Simulation summary

| Compound | Space group | Case | experiment | Method | Remark | Result |
|---|---|---|---|---|---|---|
| Al$_5$P$_3$Se$_3$ | No. 25 | - | - | HSE06 with spin–orbit coupling | - | undoped Seebeck coefficient with scattering by density of states (900 K) -768 μV/K |
| HgCd2TeSe2 | Imm2 | (132) surface | - | r2SCAN | - | surface energy 0.27 J/m2 |
| chalcopyrite ZnSnP2 | I-42d | - | - | r²SCAN+rVV10 | - | net magnetic moment 0.00 μB/atom |
| SrAgZn | Imm2 | (101) surface, ending in 2 Zn over 2 Ag and, on the other side, ending in Sr over Sr and 2 Ag | - | r2SCAN | - | mean surface energy 0.82 J/m²; mean tensile surface stress averaged over directions 0.3 N/m |
| SnGeSb$_4$Te$_8$ | No. 6 | isolated sheet, 2 layers | - | SevenNet-l3i5+D3(BJ) (machine-learned potential) | - | cleavage energy 0.49 J/m2 |
| PdAuCoSn$_2$ | No. 156 | - | - | PBEsol | - | elastic constant C33 230.3 GPa; elastic constant C44 29.21 GPa; Poisson's ratio (Hill average) 0.380; longitudinal speed of sound in a polycrystal 4.027 km/s; transverse speed of sound in a polycrystal 1.774 km/s; elastic Debye temperature 228.6 K |
| cinnabar (HgS) | No. 154 | (11$\bar{2}$0) surface, Hg-terminated, with 2 S and 2 Hg beneath, from the bulk band edges | - | r²SCAN+rVV10 | - | surface electron affinity 4.32 eV |
| CuAl5 | P4/mmm | (101) surface, 8.2 Å film | - | SevenNet-0 (machine-learned potential) | - | surface energy 0.68 J/m2 |
| Pb$_4$Sn$_2$Ta$_2$O$_{13}$ (011) | No. 44 | - | - | r2SCAN | - | surface energy 1.07 J/m2 |
| perovskite LaScO$_3$ | - | - | volume = 13.31 Å³/atom (diffraction) | r2SCAN | - | volume 13.3 Å³/atom |
| AmTiSbO$_6$ | No. 149 | - | - | r2SCAN | - | magnetisation 0.59 T |
| SiC | No. 44 | - | SiC (R3m): volume = 10.36 Å³/atom (diffraction) | GFN1-xTB (tight binding) | - | volume 12.5 Å³/atom |
| CrMo$_2$Se$_4$S$_2$ | No. 7 | - | - | r²SCAN+rVV10 | without LO-TO splitting | highest zone-center phonon frequency 410 cm-1 |
| CsK$_2$TlCl$_4$ | No. 10 | +2.4% biaxial strain in the (001) plane, other dimensions held | - | PBEsol | - | lowest optical phonon at the zone centre (negative if imaginary) 23.51 cm⁻¹; mean electronic relative permittivity 2.764; long-wavelength refractive index (mean over directions) 1.663 |
| La$_6$Sn$_2$CO | No. 225 | - | - | r2SCAN | - | bulk modulus 70 GPa |
| Sr3Ga3Si | C2/m | - | - | r2SCAN | - | mean Bader basin volume (Sr) 21.7 Å³; mean Bader basin volume (Ga) 32.7 Å³; mean Bader basin volume (Si) 27.5 Å³ |